Calculated properties

Compound & Space group & System & Functional & Remark & Result & measured \\
\hline
A-type dysprosium(III) oxide & - & at the lattice parameters of Pm$_2$O$_3$ & DFT (r2SCAN) & - & largest spin moment on one atom 4.829 μB & - \\
tetragonal MoCo$_3$Al$_2$ & P4/mmm, tetragonal & (110) face, film thickness 3.9 Å & DFT (PBEsol) & doubtful & largest spin moment on one atom 1.048 μB & - \\
tetragonal SrMnSb$_2$ & P4/nmm, tetragonal & ε$_{biax}$ = +1.5% in the (001) plane, all other strains zero & DFT (PBEsol) & - & largest spin moment on one atom 3.595 μB; energy relative to the unstrained cell 4.352 meV/atom; mean in-plane stress, positive in tension 1.749 GPa & unstrained SrMnSb2 (orthorhombic Pnma): ordered moment = 3.8 μB (for Mn, neutron diffraction) \\
orthorhombic CuSiSO$_2$ & Pmc2$_1$, orthorhombic & at 4 gigapascals & vdW-DF-C09 & doubtful: the run may have ended in a false, metastable or unconverged electronic or spin state & largest spin moment on one atom 0.001 μB & - \\
trigonal NaMgCuF$_6$ & P312, trigonal & - & DFT (r2SCAN) & - & largest spin moment on one atom 1.228 μB & - \\
monoclinic Na$_2$NiPbO$_4$ & P2/m, monoclinic & - & hybrid DFT (HSE06) & - & largest spin moment on one atom 1.745 μB & - \\
trigonal HfCrSi$_2$C$_4$ & P3m1, trigonal & - & hybrid DFT (HSE06) & - & largest spin moment on one atom 2.146 μB & - \\
trigonal InMnVF$_6$ & P312, trigonal & -3.6% [11$\bar{2}$0] uniaxial strain & DFT (r2SCAN) & - & largest spin moment on one atom 4.606 μB; uniaxial stress, positive in tension -1.038 GPa & - \\
orthorhombic europium(II) hydride (EuH$_2$) & Pnma, orthorhombic & (001) face, film thickness 6.9 Å & DFT (r2SCAN) & - & largest spin moment on one atom 6.557 μB & - \\
NaMnCl3 & R-3 & (10-11) surface, 10.8 Å film & r2SCAN+rVV10 & doubtful: the result may have an error that comes from the set-up or the analysis & largest spin moment on one atom 4.553 μB & - \\
tetragonal CaRuO$_4$ & I4$_1$/a, tetragonal & ε$_{biax}$ = +1% in the (001) plane, all other strains zero & vdW-DF-cx & - & largest spin moment on one atom 0.930 μB & - \\
tetragonal MnZnCr$_4$S$_8$ & I$\bar{4}$m2, tetragonal & - & r2SCAN-L & - & largest spin moment on one atom 4.157 μB & - \\